[rev-vdW-DF2] WS5 (space group Cmcm, orthorhombic): volume per atom = 20.4 Å³ per atom
[MS2] LaGa2 (space group P6/mmm, hexagonal), uniaxial strain ε = +2% along [1-100]: volume per atom = 23.7 Å³ per atom; vs experiment: unstrained LaGa2 (P6/mmm): volume 23.71 Å³/atom (diffraction)
[r2SCAN] BaAl2Ti2O8 (space group P-3, trigonal): volume per atom = 16.4 Å³ per atom
[r2SCAN+rVV10] Ba6AuN (space group P-31m): volume per atom = 50.0 Å³ per atom